formula & symmetry & system & method & remark & result & experimental value \\
\hline
NaAu(CN3S2)2·3H2O & P-1 & (010) surface, ending in N over N and NH, from the bulk band edges & r2SCAN+rVV10 & - & surface ionization energy 6.19 eV & - \\
Co2PrAs2 & I4/mmm, #139 & - & r2SCAN meta-GGA & - & states at the Fermi level 0.42 per eV per atom & - \\
Al7Fe5Er & Imm2, #44 & - & r2SCAN meta-GGA & 4f moments left out & largest atomic moment 2.67 μB; magnetisation 0.65 T; size of the spin polarisation at Fermi level 22 %; lead of parallel spins over the best other order 15 meV per magnetic atom & Al7Fe5Er (alloy, I4/mmm): saturation moment per atom 0.1 μB (2 K, magnetization) \\
Ca$_3$TiO$_5$ & Cc & spin polarisation off & r2SCAN meta-GGA & - & density 3.53 g/cm³; cohesive energy 6.09 eV/atom & - \\